DFT results

When UAs2 (P4/nmm) is calculated with r²SCAN, the formation energy relative to the convex hull is 0.0 meV per atom, the cohesive energy (E_coh) is 4.62 eV per atom, the density of states at the Fermi level is 0.46 per eV per atom, the bare linear specific-heat coefficient γb is 3.24 mJ/(mol K²), the calculated density is 9.80 g/cc and the ΔEf with SOC is -0.909 eV per atom. In experiments on it, the Sommerfeld coefficient is 11.7 mJ/(mol K²) (at low temperatures, from the heat capacity, on a single crystal) and the formation enthalpy is -252 kJ/mol (298 K).
When Sc8IrIn3 (P63mc) is calculated with r²SCAN, the formation energy relative to the convex hull is 0.0 meV per atom, the cohesive energy (E_coh) is 4.47 eV per atom, the density of states at the Fermi level is 0.21 per eV per atom, the bare linear specific-heat coefficient γb is 5.9 mJ/(mol K²), the calculated density is 5.52 g/cc and the ΔEf with SOC is -0.595 eV per atom.
We ran r²SCAN on Pd2Cu5Al (Pbam) and found that its formation energy relative to the convex hull is 35 meV per atom, its cohesive energy (E_coh) is 4.19 eV per atom, its density of states at the Fermi level is 0.24 per eV per atom, its bare linear specific-heat coefficient γb is 4.56 mJ/(mol K²) and its calculated density is 9.18 g/cc.
When NiPd14Sb (Amm2) is calculated with r²SCAN, the formation energy relative to the convex hull is 41 meV per atom, the cohesive energy (E_coh) is 4.12 eV per atom, the density of states at the Fermi level is 1.08 per eV per atom, the bare linear specific-heat coefficient γb is 40.8 mJ/(mol K²), the calculated density is 11.52 g/cc and the ΔEf with SOC is -0.083 eV per atom.
When Hf2Co2Sn (P4/mbm) is calculated with r²SCAN, the formation energy relative to the convex hull is 33 meV per atom, the cohesive energy (E_coh) is 5.46 eV per atom, the density of states at the Fermi level is 0.24 per eV per atom, the bare linear specific-heat coefficient γb is 2.80 mJ/(mol K²), the calculated density is 11.65 g/cc and the ΔEf with SOC is -0.377 eV per atom.
We ran r²SCAN+rVV10 on Ca2FeCoB2 (P-4m2) and found that its formation energy relative to the convex hull is 67 meV per atom, its cohesive energy (E_coh) is 4.69 eV per atom, its density of states at the Fermi level is 0.56 per eV per atom, its bare linear specific-heat coefficient γb is 7.98 mJ/(mol K²) and its calculated density is 3.44 g/cc.
When NiRuIr (Imm2) is calculated with r²SCAN, the formation energy relative to the convex hull is 28 meV per atom, the cohesive energy (E_coh) is 6.03 eV per atom, the density of states at the Fermi level is 0.86 per eV per atom, the bare linear specific-heat coefficient γb is 6.12 mJ/(mol K²), the calculated density is 15.25 g/cc and the ΔEf with SOC is -0.015 eV per atom.
When Ti3Rh2Pd2 (C2/m) is calculated with r²SCAN, the formation energy relative to the convex hull is 54 meV per atom, the cohesive energy (E_coh) is 5.42 eV per atom, the density of states at the Fermi level is 0.79 per eV per atom, the bare linear specific-heat coefficient γb is 13.02 mJ/(mol K²) and the calculated density is 8.90 g/cc.
We ran r²SCAN+U on Ca2FePdO6 (P21/c) and found that its formation energy relative to the convex hull is 42 meV per atom, its density of states at the Fermi level is 0.52 per eV per atom, its bare linear specific-heat coefficient γb is 12.3 mJ/(mol K²) and its calculated density is 5.03 g/cc.
When Fe6B2P (Immm) is calculated with r²SCAN, the formation energy relative to the convex hull is 104 meV per atom, the cohesive energy (E_coh) is 5.03 eV per atom, the density of states at the Fermi level is 0.53 per eV per atom, the bare linear specific-heat coefficient γb is 11.34 mJ/(mol K²) and the calculated density is 7.25 g/cc.
When HfV4Mo5 (P4/mmm) is calculated with r²SCAN, the formation energy relative to the convex hull is 75 meV per atom, the cohesive energy (E_coh) is 5.39 eV per atom, the density of states at the Fermi level is 0.88 per eV per atom, the bare linear specific-heat coefficient γb is 20.7 mJ/(mol K²), the calculated density is 9.51 g/cc and the ΔEf with SOC is -0.071 eV per atom.
When TiZn2Si (P4/mmm) is calculated with r²SCAN, the formation energy relative to the convex hull is 67 meV per atom, the cohesive energy (E_coh) is 3.40 eV per atom, the density of states at the Fermi level is 0.26 per eV per atom, the bare linear specific-heat coefficient γb is 2.44 mJ/(mol K²) and the calculated density is 6.12 g/cc.
We ran r²SCAN on ZnGa12Al6 (R-3) and found that its formation energy relative to the convex hull is 119 meV per atom, its cohesive energy (E_coh) is 2.89 eV per atom, its density of states at the Fermi level is 0.34 per eV per atom, its bare linear specific-heat coefficient γb is 15.4 mJ/(mol K²) and its calculated density is 5.23 g/cc.
We ran r²SCAN on Sr16Ru15O48 (P-1) and found that its formation energy relative to the convex hull is 12 meV per atom, its cohesive energy (E_coh) is 5.34 eV per atom, its density of states at the Fermi level is 0.18 per eV per atom, its bare linear specific-heat coefficient γb is 34.0 mJ/(mol K²) and its calculated density is 6.31 g/cc.
When La2SeS (Pmmn) is calculated with r²SCAN+rVV10, the formation energy relative to the convex hull is 9 meV per atom, the cohesive energy (E_coh) is 5.92 eV per atom, the density of states at the Fermi level is 0.59 per eV per atom, the bare linear specific-heat coefficient γb is 5.52 mJ/(mol K²) and the calculated density is 6.05 g/cc.
When YB2C (Pbam) is calculated with r²SCAN, the formation energy relative to the convex hull is 0.0 meV per atom, the cohesive energy (E_coh) is 6.64 eV per atom, the density of states at the Fermi level is 0.20 per eV per atom, the bare linear specific-heat coefficient γb is 1.92 mJ/(mol K²) and the calculated density is 4.73 g/cc.
We ran r²SCAN on Y2BC2 (I4/mmm) and found that its formation energy relative to the convex hull is 1 meV per atom, its cohesive energy (E_coh) is 6.52 eV per atom, its density of states at the Fermi level is 0.47 per eV per atom, its bare linear specific-heat coefficient γb is 5.50 mJ/(mol K²) and its calculated density is 4.88 g/cc.
We ran r²SCAN on Nb2Co2Zn (Immm) and found that its formation energy relative to the convex hull is 130 meV per atom, its cohesive energy (E_coh) is 4.79 eV per atom, its density of states at the Fermi level is 0.62 per eV per atom, its bare linear specific-heat coefficient γb is 7.35 mJ/(mol K²) and its calculated density is 8.73 g/cc.
When La3Co2Ga9 (Immm) is calculated with r²SCAN, the formation energy relative to the convex hull is 90 meV per atom, the cohesive energy (E_coh) is 3.86 eV per atom, the density of states at the Fermi level is 0.26 per eV per atom, the bare linear specific-heat coefficient γb is 8.5 mJ/(mol K²) and the calculated density is 7.24 g/cc.
We ran r²SCAN on Ca6Zn2Ga (Immm) and found that its formation energy relative to the convex hull is 35 meV per atom, its cohesive energy (E_coh) is 2.25 eV per atom, its density of states at the Fermi level is 0.56 per eV per atom, its bare linear specific-heat coefficient γb is 11.79 mJ/(mol K²) and its calculated density is 2.68 g/cc.
We ran r²SCAN on Y3Zn9Ge2 (Immm) and found that its formation energy relative to the convex hull is 111 meV per atom, its cohesive energy (E_coh) is 2.78 eV per atom, its density of states at the Fermi level is 0.29 per eV per atom, its bare linear specific-heat coefficient γb is 9.5 mJ/(mol K²) and its calculated density is 6.68 g/cc.
We ran r²SCAN on TaFePd14 (P4/mmm) and found that its formation energy relative to the convex hull is 36 meV per atom, its cohesive energy (E_coh) is 4.58 eV per atom, its density of states at the Fermi level is 0.82 per eV per atom, its bare linear specific-heat coefficient γb is 30.9 mJ/(mol K²), its calculated density is 12.03 g/cc and its ΔEf with SOC is -0.201 eV per atom.
When Hf4Ta2Zn3C3 (C2/c) is calculated with r²SCAN, the formation energy relative to the convex hull is 67 meV per atom, the cohesive energy (E_coh) is 6.32 eV per atom, the density of states at the Fermi level is 0.34 per eV per atom, the bare linear specific-heat coefficient γb is 9.6 mJ/(mol K²), the calculated density is 11.7 g/cc and the ΔEf with SOC is -0.607 eV per atom.
We ran r²SCAN on VPd5Au2 (Pbam) and found that its formation energy relative to the convex hull is 7 meV per atom, its cohesive energy (E_coh) is 4.20 eV per atom, its density of states at the Fermi level is 0.52 per eV per atom, its bare linear specific-heat coefficient γb is 9.76 mJ/(mol K²), its calculated density is 13.14 g/cc and its ΔEf with SOC is -0.203 eV per atom.
When Ag8AuF6 (P-3) is calculated with r²SCAN, the formation energy relative to the convex hull is 107 meV per atom, the cohesive energy (E_coh) is 2.97 eV per atom, the density of states at the Fermi level is 0.11 per eV per atom, the bare linear specific-heat coefficient γb is 3.9 mJ/(mol K²), the calculated density is 8.38 g/cc and the ΔEf with SOC is -0.852 eV per atom.
When Ca4Cu2Ga3 (C2/m) is calculated with r²SCAN, the formation energy relative to the convex hull is 97 meV per atom, the cohesive energy (E_coh) is 3.05 eV per atom, the density of states at the Fermi level is 0.51 per eV per atom, the bare linear specific-heat coefficient γb is 10.80 mJ/(mol K²) and the calculated density is 3.91 g/cc.
We ran r²SCAN+rVV10 on RhBi4 (Ia-3d) and found that its formation energy relative to the convex hull is 5 meV per atom, its cohesive energy (E_coh) is 3.34 eV per atom, its density of states at the Fermi level is 0.27 per eV per atom, its bare linear specific-heat coefficient γb is 3.20 mJ/(mol K²), its calculated density is 11.05 g/cc and its ΔEf with SOC is -0.094 eV per atom. In the lab, it shows a density of 11 g/cm³ (α, X-ray).
We ran r²SCAN on Mg6Pd5Au (Cmmm) and found that its formation energy relative to the convex hull is 2 meV per atom, its cohesive energy (E_coh) is 3.55 eV per atom, its density of states at the Fermi level is 0.36 per eV per atom, its bare linear specific-heat coefficient γb is 10.1 mJ/(mol K²), its calculated density is 7.57 g/cc and its ΔEf with SOC is -0.698 eV per atom.
We ran r²SCAN+rVV10 on Y3HfSb4 (P2/c) and found that its formation energy relative to the convex hull is 46 meV per atom, its cohesive energy (E_coh) is 5.03 eV per atom, its density of states at the Fermi level is 0.27 per eV per atom, its bare linear specific-heat coefficient γb is 5.12 mJ/(mol K²), its calculated density is 6.94 g/cc and its ΔEf with SOC is -1.172 eV per atom.
We ran r²SCAN on BaMg2AuGa (I4mm) and found that its formation energy relative to the convex hull is 44 meV per atom, its cohesive energy (E_coh) is 2.84 eV per atom, its density of states at the Fermi level is 0.73 per eV per atom, its bare linear specific-heat coefficient γb is 8.60 mJ/(mol K²), its calculated density is 5.90 g/cc and its ΔEf with SOC is -0.504 eV per atom.
When BaMg2Zn3 (Cmcm) is calculated with r²SCAN, the formation energy relative to the convex hull is 11 meV per atom, the cohesive energy (E_coh) is 1.82 eV per atom, the density of states at the Fermi level is 0.50 per eV per atom, the bare linear specific-heat coefficient γb is 7.14 mJ/(mol K²) and the calculated density is 4.46 g/cc.
When Au8Zn3Al2 (Cmmm) is calculated with r²SCAN, the formation energy relative to the convex hull is 34 meV per atom, the cohesive energy (E_coh) is 3.23 eV per atom, the density of states at the Fermi level is 0.30 per eV per atom, the bare linear specific-heat coefficient γb is 9.4 mJ/(mol K²), the calculated density is 13.56 g/cc and the ΔEf with SOC is -0.238 eV per atom.